With GGA-PBEsol, we obtain for MgRh2Cd [Fm-3m] a net magnetic moment of 0.0 μB per atom.
Calculations on cubic barium difluoride with GGA-PBEsol yield a hole mass (harmonic mean over directions) of 3.431 m_e, a shear modulus (Hill average) of 25.93 GPa, a Young's modulus (Hill average) of 68.34 GPa, an elastic constant C11 of 96.64 GPa and an elastic constant C12 of 45.51 GPa. In experiments on it, the shear modulus is 25 GPa, the Young's modulus is 65 GPa, the C11 is 90 GPa (300 K) and the C12 is 40 GPa.
With HSE, we obtain for Rb2CuGaP2 [Pmmn] a calculated least direct gap of 0.65 eV.
With GGA-PBE, we obtain for NaAuF6 [P42/mcm] (no spin) a density of 4.62 g/cm³ and a cohesive energy of 2.84 eV/atom.